## tetragonal Rb₂KCrF₆ (I4/m, No. 87)
r2SCAN+U results
phonon entropy at 50 K: 47 J/(mol K)
phonon entropy at 100 K: 120 J/(mol K)
phonon entropy at 200 K: 235 J/(mol K)
phonon entropy at 298 K: 319 J/(mol K)
phonon entropy at 600 K: 481 J/(mol K)
phonon entropy at 1000 K: 606 J/(mol K)

## triclinic RbNa₅Be₈O₁₁ (P1̄, No. 2)
r²SCAN results
phonon entropy at 50 K: 30 J/(mol K)
phonon entropy at 100 K: 108 J/(mol K)
phonon entropy at 200 K: 270 J/(mol K)
phonon entropy at 298 K: 415 J/(mol K)
phonon entropy at 600 K: 755 J/(mol K)
phonon entropy at 1000 K: 1048 J/(mol K)

## KLiHfF6 (P-31c)
r²SCAN results
phonon entropy at 50 K: 33.3 J/(mol K)
phonon entropy at 100 K: 88.2 J/(mol K)
phonon entropy at 200 K: 183.6 J/(mol K)
phonon entropy at 298 K: 254.7 J/(mol K)
phonon entropy at 600 K: 398.7 J/(mol K)
phonon entropy at 1000 K: 510.3 J/(mol K)

## rhombohedral CaNi(CO₃)₂ (R3̄, No. 148)
r2SCAN+U results
phonon entropy at 50 K: 8 J/(mol K)
phonon entropy at 100 K: 37 J/(mol K)
phonon entropy at 200 K: 103 J/(mol K)
phonon entropy at 298 K: 159 J/(mol K)
phonon entropy at 600 K: 286 J/(mol K)
phonon entropy at 1000 K: 397 J/(mol K)

## orthorhombic C₂H₈B₂F₆LiNO (Cmcm, No. 63)
r2SCAN+rVV10 results
phonon entropy at 50 K: 25 J/(mol K)
phonon entropy at 100 K: 76 J/(mol K)
phonon entropy at 200 K: 178 J/(mol K)
phonon entropy at 298 K: 267 J/(mol K)
phonon entropy at 600 K: 483 J/(mol K)
phonon entropy at 1000 K: 685 J/(mol K)

## monoclinic MgCl₂·2H₂O (C2/m, No. 12)
r2SCAN+rVV10 results
phonon entropy at 50 K: 14.4 J/(mol K)
phonon entropy at 100 K: 48.6 J/(mol K)
phonon entropy at 200 K: 116.1 J/(mol K)
phonon entropy at 298 K: 169.2 J/(mol K)
phonon entropy at 600 K: 279.9 J/(mol K)
phonon entropy at 1000 K: 371.7 J/(mol K)
observed: standard entropy = 43 cal/(mol K) for MgCl2(H2O)2 (298 K)

## L10 FePd (P4/mmm, No. 123)
r²SCAN results
phonon entropy at 50 K: 5.2 J/(mol K)
phonon entropy at 100 K: 21.0 J/(mol K)
phonon entropy at 200 K: 48.0 J/(mol K)
phonon entropy at 298 K: 66.2 J/(mol K)
phonon entropy at 600 K: 100.0 J/(mol K)
phonon entropy at 1000 K: 125.4 J/(mol K)

## monoclinic V₃Se₄ (C2/m, No. 12)
r²SCAN results
phonon entropy at 50 K: 15.4 J/(mol K)
phonon entropy at 100 K: 63.7 J/(mol K)
phonon entropy at 200 K: 153.3 J/(mol K)
phonon entropy at 298 K: 216.3 J/(mol K)
phonon entropy at 600 K: 333.9 J/(mol K)
phonon entropy at 1000 K: 422.1 J/(mol K)

## cubic Mn₃Ni₂₀P₆ (Fm3̄m, No. 225)
r²SCAN results
phonon entropy at 50 K: 58 J/(mol K)
phonon entropy at 100 K: 232 J/(mol K)
phonon entropy at 200 K: 560 J/(mol K)
phonon entropy at 298 K: 803 J/(mol K)
phonon entropy at 600 K: 1276 J/(mol K)
phonon entropy at 1000 K: 1638 J/(mol K)

## rock salt RbCl (Fm3̄m, No. 225)
r2SCAN+rVV10 results
phonon entropy at 50 K: 17.4 J/(mol K)
phonon entropy at 100 K: 42.0 J/(mol K)
phonon entropy at 200 K: 73.4 J/(mol K)
phonon entropy at 298 K: 92.6 J/(mol K)
phonon entropy at 600 K: 127.2 J/(mol K)
phonon entropy at 1000 K: 152.6 J/(mol K)
observed: standard entropy = 95.9 J/(mol K) (298.15 K, evaluated compilation)

## Ruddlesden-Popper Sr₂TiO₄ (I4/mmm, No. 139)
r²SCAN results
phonon entropy at 50 K: 9.8 J/(mol K)
phonon entropy at 100 K: 41.3 J/(mol K)
phonon entropy at 200 K: 107.1 J/(mol K)
phonon entropy at 298 K: 159.6 J/(mol K)
phonon entropy at 600 K: 268.8 J/(mol K)
phonon entropy at 1000 K: 354.9 J/(mol K)
observed: standard entropy = 38 cal/(mol K) (298.16 K, low-temperature calorimetry)

## triclinic BaAg₂SnTeS₃ (P1, No. 1)
r2SCAN+rVV10 results
phonon entropy at 50 K: 76.8 J/(mol K)
phonon entropy at 100 K: 159.2 J/(mol K)
phonon entropy at 200 K: 272.0 J/(mol K)
phonon entropy at 298 K: 345.6 J/(mol K)
phonon entropy at 600 K: 480.8 J/(mol K)
phonon entropy at 1000 K: 582.4 J/(mol K)

## triclinic SrSiO₃ (P1̄, No. 2)
r²SCAN results
phonon entropy at 50 K: 7.5 J/(mol K)
phonon entropy at 100 K: 25.5 J/(mol K)
phonon entropy at 200 K: 62.5 J/(mol K)
phonon entropy at 298 K: 93.5 J/(mol K)
phonon entropy at 600 K: 163.5 J/(mol K)
phonon entropy at 1000 K: 222.5 J/(mol K)
observed: SrSiO3 (C2/c): standard entropy = 22.5 cal/(mol K) (298 K)

## monoclinic AlSiO₃(OH) (P2₁/c, No. 14)
r²SCAN results
phonon entropy at 50 K: 0.7 J/(mol K)
phonon entropy at 100 K: 6.3 J/(mol K)
phonon entropy at 200 K: 30.8 J/(mol K)
phonon entropy at 298 K: 61.6 J/(mol K)
phonon entropy at 600 K: 144.2 J/(mol K)
phonon entropy at 1000 K: 220.5 J/(mol K)

## monoclinic BaNp(PO₄)₂ (C2/c, No. 15)
r²SCAN results
phonon entropy at 50 K: 24 J/(mol K)
phonon entropy at 100 K: 72 J/(mol K)
phonon entropy at 200 K: 161 J/(mol K)
phonon entropy at 298 K: 234 J/(mol K)
phonon entropy at 600 K: 398 J/(mol K)
phonon entropy at 1000 K: 539 J/(mol K)

## CaMg2Al2N4 (Cm)
r²SCAN results
phonon entropy at 50 K: 3.6 J/(mol K)
phonon entropy at 100 K: 20.7 J/(mol K)
phonon entropy at 200 K: 74.7 J/(mol K)
phonon entropy at 298 K: 129.6 J/(mol K)
phonon entropy at 600 K: 257.4 J/(mol K)
phonon entropy at 1000 K: 365.4 J/(mol K)

## triclinic CoV₃O₈ (P1, No. 1)
r2SCAN+U results
phonon entropy at 50 K: 8 J/(mol K)
phonon entropy at 100 K: 42 J/(mol K)
phonon entropy at 200 K: 130 J/(mol K)
phonon entropy at 298 K: 208 J/(mol K)
phonon entropy at 600 K: 382 J/(mol K)
phonon entropy at 1000 K: 526 J/(mol K)

## hexagonal KZnBe₃F₉ (P6̄c2, No. 188)
r²SCAN results
phonon entropy at 50 K: 28 J/(mol K)
phonon entropy at 100 K: 90 J/(mol K)
phonon entropy at 200 K: 207 J/(mol K)
phonon entropy at 298 K: 301 J/(mol K)
phonon entropy at 600 K: 505 J/(mol K)
phonon entropy at 1000 K: 673 J/(mol K)

## tetragonal LiSiBO₄ (I4̄, No. 82)
r²SCAN results
phonon entropy at 50 K: 1.4 J/(mol K)
phonon entropy at 100 K: 11.2 J/(mol K)
phonon entropy at 200 K: 42.0 J/(mol K)
phonon entropy at 298 K: 74.9 J/(mol K)
phonon entropy at 600 K: 161.0 J/(mol K)
phonon entropy at 1000 K: 240.1 J/(mol K)

## hexagonal Sm₃NiGaS₇ (P6₃, No. 173)
r²SCAN results
phonon entropy at 50 K: 38 J/(mol K)
phonon entropy at 100 K: 121 J/(mol K)
phonon entropy at 200 K: 268 J/(mol K)
phonon entropy at 298 K: 372 J/(mol K)
phonon entropy at 600 K: 572 J/(mol K)
phonon entropy at 1000 K: 722 J/(mol K)

## monoclinic GdScBr₆ (C2, No. 5)
r2SCAN+rVV10 results
phonon entropy at 50 K: 73.6 J/(mol K)
phonon entropy at 100 K: 160.8 J/(mol K)
phonon entropy at 200 K: 279.2 J/(mol K)
phonon entropy at 298 K: 355.2 J/(mol K)
phonon entropy at 600 K: 492.0 J/(mol K)
phonon entropy at 1000 K: 592.8 J/(mol K)

## orthorhombic SrI₂ (Pnma, No. 62)
r2SCAN+rVV10 results
phonon entropy at 50 K: 34.8 J/(mol K)
phonon entropy at 100 K: 75.6 J/(mol K)
phonon entropy at 200 K: 123.9 J/(mol K)
phonon entropy at 298 K: 153.3 J/(mol K)
phonon entropy at 600 K: 205.2 J/(mol K)
phonon entropy at 1000 K: 243.3 J/(mol K)
observed: SrI2 (Pbca): standard entropy = 159.1 J/(mol K) (298 K)

## Ba3YScS6 (R-3c)
r2SCAN+rVV10 results
phonon entropy at 50 K: 38 J/(mol K)
phonon entropy at 100 K: 124 J/(mol K)
phonon entropy at 200 K: 266 J/(mol K)
phonon entropy at 298 K: 365 J/(mol K)
phonon entropy at 600 K: 550 J/(mol K)
phonon entropy at 1000 K: 689 J/(mol K)

## NaZnHP2O7 (P-1)
r²SCAN results
phonon entropy at 50 K: 13 J/(mol K)
phonon entropy at 100 K: 53 J/(mol K)
phonon entropy at 200 K: 132 J/(mol K)
phonon entropy at 298 K: 199 J/(mol K)
phonon entropy at 600 K: 352 J/(mol K)
phonon entropy at 1000 K: 486 J/(mol K)

## tetragonal ordered Hg₀.₅Zn₀.₅Te (P4̄m2, No. 115)
r2SCAN+rVV10 results
phonon entropy at 50 K: 21.6 J/(mol K)
phonon entropy at 100 K: 44.8 J/(mol K)
phonon entropy at 200 K: 75.4 J/(mol K)
phonon entropy at 298 K: 94.4 J/(mol K)
phonon entropy at 600 K: 128.8 J/(mol K)
phonon entropy at 1000 K: 154.2 J/(mol K)

## monoclinic BaBiCuSe₃ (P2₁/m, No. 11)
r2SCAN+rVV10 results
phonon entropy at 50 K: 46.8 J/(mol K)
phonon entropy at 100 K: 117.0 J/(mol K)
phonon entropy at 200 K: 210.0 J/(mol K)
phonon entropy at 298 K: 267.6 J/(mol K)
phonon entropy at 600 K: 370.8 J/(mol K)
phonon entropy at 1000 K: 447.0 J/(mol K)

## Bi2AsS2 (C2/m)
r2SCAN+rVV10 results
phonon entropy at 50 K: 37.0 J/(mol K)
phonon entropy at 100 K: 83.5 J/(mol K)
phonon entropy at 200 K: 152.5 J/(mol K)
phonon entropy at 298 K: 198.5 J/(mol K)
phonon entropy at 600 K: 283.5 J/(mol K)
phonon entropy at 1000 K: 346.5 J/(mol K)

## 2H-NbS₂
r2SCAN+rVV10 results
phonon entropy at 50 K: 4.8 J/(mol K)
phonon entropy at 100 K: 18.0 J/(mol K)
phonon entropy at 200 K: 48.3 J/(mol K)
phonon entropy at 298 K: 72.9 J/(mol K)
phonon entropy at 600 K: 121.5 J/(mol K)
phonon entropy at 1000 K: 159.0 J/(mol K)
observed: NbS2 (phase not stated): standard entropy = 71 J/(mol K) (298.15 K)

## Sr3Te2Se (P-3m1)
r2SCAN+rVV10 results
phonon entropy at 50 K: 40.2 J/(mol K)
phonon entropy at 100 K: 111.0 J/(mol K)
phonon entropy at 200 K: 204.0 J/(mol K)
phonon entropy at 298 K: 261.6 J/(mol K)
phonon entropy at 600 K: 365.4 J/(mol K)
phonon entropy at 1000 K: 441.6 J/(mol K)

## rhombohedral NiPdO₃ (R3̄, No. 148)
r2SCAN+U results
phonon entropy at 50 K: 3.0 J/(mol K)
phonon entropy at 100 K: 15.0 J/(mol K)
phonon entropy at 200 K: 48.5 J/(mol K)
phonon entropy at 298 K: 81.0 J/(mol K)
phonon entropy at 600 K: 154.5 J/(mol K)
phonon entropy at 1000 K: 215.0 J/(mol K)

## monoclinic Nb₂PtSe₂S₄ (C2/m, No. 12)
r2SCAN+rVV10 results
phonon entropy at 50 K: 25.2 J/(mol K)
phonon entropy at 100 K: 77.4 J/(mol K)
phonon entropy at 200 K: 179.1 J/(mol K)
phonon entropy at 298 K: 254.7 J/(mol K)
phonon entropy at 600 K: 402.3 J/(mol K)
phonon entropy at 1000 K: 515.7 J/(mol K)

## orthorhombic GdPS (Pnma, No. 62)
r²SCAN results
phonon entropy at 50 K: 7.5 J/(mol K)
phonon entropy at 100 K: 26.4 J/(mol K)
phonon entropy at 200 K: 61.5 J/(mol K)
phonon entropy at 298 K: 87.3 J/(mol K)
phonon entropy at 600 K: 137.1 J/(mol K)
phonon entropy at 1000 K: 174.6 J/(mol K)